{"formula": "BaAg4Al", "sg": "P-6m2, No. 187", "xc": "r2SCAN meta-GGA", "E_f [eV/atom]": -0.16}
{"formula": "Hf2Mn4Ga3C3", "sg": "Cmcm, No. 63", "xc": "r2SCAN meta-GGA", "E_f [eV/atom]": -0.41}
{"formula": "C14H11GdN2O11", "sg": "P-1, No. 2", "xc": "r2SCAN+rVV10", "E_f [eV/atom]": -0.81}
{"formula": "Ir2VIn", "sg": "P4/mmm, No. 123", "xc": "r2SCAN meta-GGA", "E_f [eV/atom]": -0.41}
{"formula": "Sr3Cu2Zn2Sb4", "sg": "P-3m1", "xc": "r2SCAN+rVV10", "E_f [eV/atom]": -0.72}
{"formula": "Al2SnO5", "sg": "Cmcm, No. 63", "xc": "r2SCAN+rVV10", "E_f [eV/atom]": -2.73}
{"formula": "α″-Cd3As2", "sg": "P42/nmc", "xc": "r2SCAN+rVV10", "E_f [eV/atom]": -0.15, "experiment": "Cd3As2 (tetragonal, I41/acd): formation enthalpy -42 kJ/mol"}
{"formula": "BaZrF6", "sg": "R-3, No. 148", "xc": "r2SCAN meta-GGA", "E_f [eV/atom]": -4.14}
{"formula": "LaMg11Al", "sg": "C2/m", "xc": "r2SCAN meta-GGA", "E_f [eV/atom]": -0.09}
{"formula": "Ca23InPaW7O48", "sg": "P-1, No. 2", "xc": "r2SCANh", "E_f [eV/atom]": -3.06}
{"formula": "Tl4PbTe3", "sg": "I4/mcm, No. 140", "xc": "vdW-DF3-opt2", "E_f [eV/atom]": -0.32}
{"formula": "Ni2Au", "sg": "Fd-3m, No. 227", "xc": "r2SCAN meta-GGA", "E_f [eV/atom]": 0.14}
{"formula": "ordered Ta0.5Nb0.5Te2", "sg": "P3m1, No. 156", "case": "(4,4) superlattice", "xc": "HSE06+D3(BJ)", "remark": "doubtful: it includes the strain energy of another functional's geometry", "E_f [eV/atom]": -0.46}
{"formula": "hexagonal Ni3Sn", "xc": "DFT (PBEsol)", "E_f [eV/atom]": -0.23, "experiment": "formation enthalpy -93.8 kJ/mol"}
{"formula": "Sr2CaZn2Ge2", "sg": "R-3m", "xc": "r2SCAN+rVV10", "E_f [eV/atom]": -0.53}
{"formula": "YGa3", "sg": "I4/mmm, No. 139", "xc": "MACE-MPA-0 (machine-learned potential)", "E_f [eV/atom]": -0.49}
{"formula": "1T-VSe2", "xc": "revPBE+D3", "E_f [eV/atom]": -0.68}
{"formula": "Sr2H2IBr", "sg": "P4mm, No. 99", "xc": "r2SCAN+rVV10", "E_f [eV/atom]": -1.50}
{"formula": "Sr4GeAs4", "sg": "P-43n, No. 218", "xc": "r2SCAN+rVV10", "E_f [eV/atom]": -1.20}
{"formula": "Mg2HfTi2CN4", "sg": "R-3m, No. 166", "xc": "r2SCAN meta-GGA", "E_f [eV/atom]": -1.46}
{"formula": "ordered In0.5Ga0.5S", "sg": "R3m, No. 160", "xc": "r2SCAN+rVV10", "E_f [eV/atom]": -0.70}
{"formula": "quartz-type BAsO4", "sg": "P3121", "xc": "r2SCAN meta-GGA", "E_f [eV/atom]": -1.79}
{"formula": "RbLiPuO3", "sg": "P2_1/m, No. 11", "xc": "r2SCAN+U", "E_f [eV/atom]": -2.66}
{"formula": "CaLaAuCu", "sg": "F-43m, No. 216", "xc": "r2SCAN meta-GGA", "E_f [eV/atom]": -0.48}